Simulation summary

PBEsol+DMFT gives PtTiTe3S (P3m1) an electronic specific heat coefficient of 14.532 mJ/(mol K²).
PBEsol+DMFT gives tetragonal B2CCo2Gd (I4/mmm, no. 139) an electronic specific heat coefficient of 13.950 mJ/(mol K²).
PBEsol+DMFT predicts that T′-CuLa2O4 (-0.8% (100) biaxial strain) has an electronic specific heat coefficient of 2.674 mJ/(mol K²).
PBEsol+DMFT predicts that tetragonal hafnium niobium oxide (HfNbO4) (I-4m2, no. 119) (under an applied pressure of 16 GPa) has an electronic specific heat coefficient of 14.886 mJ/(mol K²).
PBEsol+DMFT gives NiSi (Pmmn) an electronic specific heat coefficient of 1.364 mJ/(mol K²). When NiSi (Pnma) is measured, the Sommerfeld coefficient is 1.73 mJ/(mol K²).
PBEsol+DMFT gives rhombohedral nickel palladium copper phosphide (Ni2PdCu3P6) (R-3, no. 148) an electronic specific heat coefficient of 10.34 mJ/(mol K²).
PBEsol+DMFT gives the (0001) surface plane of rhombohedral iron zirconium germanide (Fe6ZrGe4) (R-3m, no. 166) (thickness t = 19.7 Å) (remark: not the ground state) an electronic specific heat coefficient of 325.6 mJ/(mol K²).
PBEsol+DMFT predicts that the (110) surface of Y2CoAl (P4/mmm) (7.2 Å film) has an electronic specific heat coefficient of 19.588 mJ/(mol K²).